LDA run on AgLiMnAsTe₄ (I4̄) finished: total magnetic moment per atom = 0.51 Bohr magnetons per atom
r²SCAN run on SrGa4S7 (Pmn21) finished: density of states effective mass for electrons = 0.89 m_0, 300 K effective density of conduction-band states NC = 2.1e+19 per cm³, ΔE to next CB = 0.12 eV, effective mass of holes = 2.3 m_0, valence-band density-of-states effective mass = 3.8 m_0, NV (300 K) = 1.8e+20 per cm³
r²SCAN run on InZrTaO₆ (P3̄1c) finished: Zr quadrupolar coupling magnitude = 32.7 MHz, highest zero-field quadrupole resonance frequency of the Zr nuclei = 9.82 MHz, principal EFG component Vzz at the Ta site = 13.8 ×10²¹ V/m², ηQ(Ta) = 0.00, Ta quadrupolar coupling magnitude = 1060 MHz, highest zero-field quadrupole resonance frequency of the Ta nuclei = 227 MHz
r²SCAN run on YRu₆As₄ (P6̄m2) finished: resistivity–mean free path product along the worst axis = 36.2 ×10⁻¹⁶ Ω m²
r²SCAN+rVV10 with HSE06 band edges run on GeO (germanium monoxide) (Pca2₁), Ga-on-Ge substitution, in the growth that favours it most (remark: further charges may be stable) finished: energy of formation for net charge 0 with the electron chemical potential at the VBM = 1.13 eV, energy of formation for net charge -1 with the electron chemical potential at the VBM = 2.12 eV
r²SCAN run on Ba₂Si₅N₈ (Pmn2₁) finished: centre wavenumber of the strongest Raman band = 1146 cm⁻¹, percent area of the most intense Raman band = 12, Raman scattering efficiency of the most intense mode = 25 ×10⁻⁹ per cm per sr, Raman scattering efficiency integrated over the whole spectrum = 210 ×10⁻⁹ per cm per sr, isotropic average of the electronic dielectric tensor = 4.61
PBEsol run on MgCdSnS₃ (P3m1), -0.5% biaxial strain in the (11-20) plane finished: cell volume per atom = 20.3 A^3/atom
HSE06 run on AgPd₂F₆ (C2/m) finished: computed bandgap energy = 1.45 eV
r²SCAN+rVV10 run on TlCdScTe₃ (P2₁/m) finished: Sc quadrupolar coupling magnitude = 5.56 MHz, highest zero-field quadrupole resonance frequency of the Sc nuclei = 1.19 MHz
r²SCAN run on ordered Mg₀.₅Zn₀.₅S (R3m) finished: formation energy from the elements = -1.29 eV/atom
r²SCAN+rVV10 run on PbMn₂O₆ (P3̄1m) finished: shear elastic modulus = 92 GPa, E = 237 GPa
r²SCAN+rVV10 run on brookite-type TiO₂(110) with a Co(0001) overlayer (remark: this method failed a lab check: a work of adhesion's change between two substrates) finished: interface separation energy = 1.12 J/m2, work of adhesion (capped at twice the metal surface energy) = 1.12 J/m2, equilibrium contact angle = 124 °
r²SCAN run on CePtGe₂ (Immm) finished: formation energy from the elements = -0.96 eV/atom
r²SCAN+rVV10 with HSE06 band edges run on Pm3̄m PrHg(110) contact to R3m InGaZnO₄(112̄0) (remark: this method failed a lab check: a barrier's change between two metals on one substrate; 4f levels left out) finished: n-type Schottky barrier height = -0.160 eV, p-type Schottky barrier height = 3.15 eV
r²SCAN+U run on 2H-cuprous chromite finished: maximum local spin magnetic moment μ_spin within a sphere = 2.44 Bohr magnetons, ΔE (lowest non-altermagnetic order minus lowest altermagnetic order) = -1.1 meV per magnetic atom [experiment: CuCrO2 (R-3m): ordered moment 2.8 μB (single crystal, for Cr, 5 K, neutron diffraction)]
r²SCAN+rVV10 run on NaTlCdCl₄ (P2₁/m) finished: formation energy from the elements = -1.50 eV/atom